DFT results

Q: What does r²SCAN with spin–orbit coupling give for WCu2O4 (P-1, triclinic) (remark: The undoped crystal's own electrons and holes change the coefficient by 10 μV/K or more up to 10¹⁹ per cm³ at 900 K, and the second set's often at heavier doping and lower temperature too. Those values, of which some even have their sign reversed, hang on the gap, and on giving electrons and holes the same relaxation time. r2SCAN usually makes a gap too narrow. HSE06 gives these bands a gap of 2.29 eV; The holes are so heavy that they may hop rather than move in bands, which the calculation assumes)?
A: The ratio of electrical conductivity to relaxation time along the highest-conductivity axis at 600 K without doping is 7e-05 ×10¹⁸ per Ω m s, the ratio of electrical conductivity to relaxation time along the highest-conductivity axis at 900 K without doping is 0.0059 ×10¹⁸ per Ω m s, the σ2/τ (undoped, 600 K) is 4.6e-05 ×10¹⁸ per Ω m s, the σ2/τ (undoped, 900 K) is 0.0030 ×10¹⁸ per Ω m s, the lowest principal conductivity over scattering time at 600 K without doping is 2.7e-05 ×10¹⁸ per Ω m s and the lowest principal conductivity over scattering time at 900 K without doping is 0.0019 ×10¹⁸ per Ω m s.

Q: What does r2SCAN give for the (10-11) surface of Os2Fe2Li2O9 (P-3c1, trigonal)?
A: The surface energy is 1.14 J/m^2.

Task: estimate the r²SCAN with spin–orbit coupling result for electron transport in Cd3Te2Se (Cc, monoclinic).
Answer: thermoelectric power at 600 K and a carrier density of 1e+18 cm⁻³ -284 μV K⁻¹ and thermoelectric power at 600 K and a carrier density of 1e+19 cm⁻³ -119 μV K⁻¹

Q: What does r2SCAN give for BaAu4In3 (P4/mmm)?
A: The Fermi-level DOS projected onto Ba 5d orbitals (per eV per Ba atom) is 0.35, the Fermi-level DOS projected onto Au 5d orbitals (per eV per Au atom) is 0.068, the Fermi-level DOS projected onto In 5s orbitals (per eV per In atom) is 0.099 and the Fermi-level DOS projected onto In 5p orbitals (per eV per In atom) is 0.50.

Task: estimate the r²SCAN+SOC result for Ir2HfMg (Immm, orthorhombic).
Answer: N(E) within ~0.4 eV of EF 0.158 states/eV per atom

Task: estimate the r2SCAN result for VNa3H6 (R-3, rhombohedral) (remark: doubtful: the run may have ended in a false, metastable or unconverged electronic or spin state).
Answer: minimum optical phonon frequency ω_min at the Γ point (imaginary modes negative) -1526 cm⁻¹

Q: What does r2SCAN give for Au2MgLu (Fm-3m, cubic)?
A: The plasma frequency is 7.36 eV, the rms electron group velocity at EF is 9.77 ×10⁵ m/s and the ρλ is 9.13 ×10⁻¹⁶ Ω m².

Task: estimate the r2SCAN result for Gd4Ru6O19 (I23).
Answer: vibrational free energy at 50 K 66 meV per atom, vibrational free energy at 100 K 64 meV per atom, vibrational free energy at 200 K 55 meV per atom, vibrational free energy at 298 K 38 meV per atom, vibrational free energy at 600 K -50 meV per atom and vibrational free energy at 1000 K -221 meV per atom

Task: estimate the OFR2 result for Cu5Au5Sn2 (P21) (2 + 2 superlattice).
Answer: N(E) within ~0.4 eV of EF 0.286 states/eV per atom

Task: estimate the r²SCAN with HSE06 band edges result for a substitutional chlorine impurity at the oxygen site (Cl_O) in Pr5Si2O17Se3F (P-1, triclinic) (2i site at (0.36, 0.67, 0.09), under the growth conditions most favorable for the defect).
Answer: midgap formation energy 2.00 eV

Task: estimate the r2SCAN result for Sc6Pd5Sb (Cmmm).
Answer: maximum ρλ over the transport axes 25.9 ×10⁻¹⁶ Ω m²

Q: What does BLYP give for AlAu2 (Fm-3m, cubic)?
A: The average volume per atom is 20.4 A^3/atom.

Task: estimate the r²SCAN with HSE06 band edges result for an YIn3 contact to ZnS(110) (remark: this method failed its lab check).
Answer: n-SBH 1.03 eV and p-SBH 2.33 eV

Q: What does r2SCAN give for Mo4W4V3 (C2/m, monoclinic)?
A: The interband contribution to ε2 at 3 eV is 22 and the interband contribution to ε2 at 5 eV is 22.

Q: What does PBEsol give for ZrLi2K2Se4 (C2/m, monoclinic) (remark: without LO-TO splitting)?
A: The highest phonon wavenumber at q = 0 (without LO–TO splitting) is 421 cm⁻¹.

Q: What does HSE06 give for the (110) surface of Sn2HgS3 (I4/mmm) (11.5 Å film)?
A: The E_vac − E_CBM is 3.64 eV.

Task: estimate the r2SCAN result for Fe2K6O5 (Cm, monoclinic) (-0.8% [001] uniaxial strain).
Answer: total magnetic moment per atom 0.00 μB per atom

Task: estimate the PBEsol result for gamma-cuprous bromide (F-43m, cubic) (pressure: 1 GPa).
Answer: average volume per atom 21.5 A^3/atom
In the lab, CuBr (F-43m) at ambient pressure shows a volume of 23.03 Å³/atom (diffraction).

Q: What does r2SCAN give for Cr7OsN16 (Pm)?
A: The formation enthalpy is -0.20 eV per atom.

Task: estimate the r2SCAN result for post-perovskite sodium zinc fluoride.
Answer: bulk modulus B0 73 GPa
Experimentally, it has a bulk modulus of 69.88 GPa (synchrotron X-ray diffraction in a diamond anvil cell).

Task: estimate the r²SCAN+rVV10 shifted to the HSE06 gap result for MnTh2Se5 (C2/c).
Answer: calculated blueshift of the absorption onset from the bandgap 0.64 eV, direct absorption edge (α = 10 μm⁻¹) 2.90 eV, absorption coefficient at 589 nm from direct transitions 0.00 per μm and maximum theoretical PV efficiency for a 0.5-micrometer-thick absorber (direct absorption only) 10.0 %

Q: What does PBEsol+DMFT at 600 K with a fixed double counting, paramagnetic give for Fe4Mn3CrTi3Zr (Pm, monoclinic) (double counting: fixed, bands: pbesol, kelvin: 600)?
A: The Eg (DMFT, paramagnetic) is 0.0 eV, the DMFT mass enhancement is 1.97, the DMFT-calculated electronic heat capacity coefficient per f.u. is 90.8 mJ/(mol K²), the largest long-lived local moment along one axis in paramagnetic DMFT is 1.07 μB and the max. local √⟨m_z²⟩ (DMFT) is 2.34 μB.

Task: estimate the r2SCAN result for GaNbMn2 (P4/mmm, tetragonal).
Answer: average volume per atom 15.2 A^3/atom

Task: estimate the r2SCAN result for AuAgP3 (C2/m, monoclinic).
Answer: bulk modulus divided by modulus of rigidity 3.16, speed of sound (longitudinal) 4.12 km/s, vt 1.94 km/s, Debye velocity 2.19 km/s, ΘD 242 K and minimum lattice thermal conductivity 0.61 W m⁻¹ K⁻¹

Task: estimate the r2SCAN result for Zr10Ir3Pt3 (P-62m).
Answer: bulk modulus B0 165 GPa

Q: What does r2SCAN give for YPdP (P63/mmc)?
A: The plasma frequency is 2.96 eV, the rms electron group velocity at EF is 4.83 ×10⁵ m/s, the ρλ is 31.3 ×10⁻¹⁶ Ω m², the minimum unscreened plasma frequency is 2.69 eV, the largest principal plasma frequency is 3.08 eV and the resistivity scaling figure of merit ρλ for the best axis is 26.0 ×10⁻¹⁶ Ω m².

Q: What does r²SCAN+rVV10 give for PaAuTlTe3 (P2_1/m, monoclinic)?
A: The average electron effective mass is 6.60 m₀.

Q: What does PET-MAD-S 1.6 (machine-learned potential) give for ordered Hf0.5Zr0.5Sb0.5As0.5 (P-3m1, trigonal)?
A: The modulus of rigidity (Hill average) is 58.52 GPa, the VRH-averaged elastic modulus E is 148.6 GPa, the stiffness matrix element C11 is 155.4 GPa, the stiffness matrix element C12 is 70.41 GPa, the stiffness matrix element C13 is 89.51 GPa and the stiffness matrix element C33 is 163.7 GPa.

Task: estimate the HSE06 result for Cs3RbOI2 (Immm) (on the lattice of Cs3RbOBr2).
Answer: calculated band gap Eg 2.05 eV

Task: estimate the r2SCAN result for Ni3Co2As2 (Ibam, orthorhombic).
Answer: Fermi-level DOS projected onto Co 3d orbitals (per eV per Co atom) 0.75, Fermi-level DOS projected onto Ni 3d orbitals (per eV per Ni atom) 0.57, Fermi-level DOS projected onto As 4s orbitals (per eV per As atom) 0.033 and Fermi-level DOS projected onto As 4p orbitals (per eV per As atom) 0.18

Q: What does r2SCAN give for RbEuS2O8 (C2/c, monoclinic) (temperature: 300 K)?
A: The a-axis lattice thermal conductivity is 0.62 W m⁻¹ K⁻¹, the κ_lat (b axis) is 1.5 W m⁻¹ K⁻¹ and the lattice thermal conductivity along the c axis is 1.4 W m⁻¹ K⁻¹.

Q: What does revPBE+D3 give for BaNiF4 (Cmc21)?
A: The calculated band gap Eg is 1.71 eV.